crystal, symmetry, functional, remark, ΔE_f [eV/atom], observed
BiAuO2, "C2/c, #15", r²SCAN+D4, -, -0.79, -
tetragonal CaSi2, -, WC, doubtful: it includes the strain energy of another functional's geometry, -0.42, "CaSi2 (6-layer polytype, R-3m): formation enthalpy -113.4 kJ/mol, or -0.3918 eV/atom (powder, 298 K, Knudsen effusion mass spectrometry and microbalance)"